DFT results

Crystal & Space group & Case & Functional & Remark & Result & observed \\
\hline
sodium rhenate(VII) & #63 & - & r2SCAN meta-GGA & - & bulk modulus 21 GPa & - \\
AlInPAs & #156 & under uniaxial strain of +3% in the [11-20] direction & GW (G0W0 from PBE) & - & theoretical smallest direct gap 0.955 eV & - \\
tetragonal SiS2 & I-42d & - & GGA-PBEsol & - & shear modulus (Hill average) 19.24 GPa; Young's modulus (Hill average) 46.62 GPa; elastic constant C11 54.34 GPa; elastic constant C12 -3.30 GPa; elastic constant C13 26.29 GPa & - \\
Sm-Ni-Bi compound SmNiBi2 & #129 & - & r2SCAN meta-GGA & 4f moments left out & net moment 0.00 μB/atom & - \\
SrCaTiO4 (strontium calcium titanium oxide) & #107 & - & r2SCAN meta-GGA & - & electronic permittivity by r2SCAN 4.60 & - \\
LaTeCl & Pnma & - & r2SCAN+rVV10 & - & density 5.92 g/cm³; energy above competing phases -28 meV/atom; cohesive energy 5.05 eV/atom & - \\
LiNbMoO6 (lithium niobium molybdenum oxide) & #7 & - & HSE06 hybrid DFT & - & theoretical band gap 3.34 eV & - \\
Sc3SnB & Pm-3m & - & r2SCAN+rVV10 & - & density 4.41 g/cm³; energy above competing phases -3 meV/atom; cohesive energy 5.18 eV/atom; states at Fermi level 0.24 per eV per atom & - \\
CoSeCl & #164 & - & r2SCAN+rVV10 & - & density 5.13 g/cm³; energy above competing phases 70 meV/atom; cohesive energy 3.65 eV/atom & - \\
VF2 & P42/mnm & - & RPBE & - & volume 13.4 Å³/atom & volume 12.44 Å³/atom (diffraction) \\
Tl2SeBr4 & #139 & - & r2SCAN+rVV10 & - & density 5.67 g/cm³; energy above competing phases 52 meV/atom; cohesive energy 2.48 eV/atom & - \\
barium–oxygen pair in a film of Ga17In19N36 that is 20 nm thick & - & - & HSE06 multiphonon and radiative capture in SRH statistics & - & log10 of the SRH lifetime -9.16 s & - \\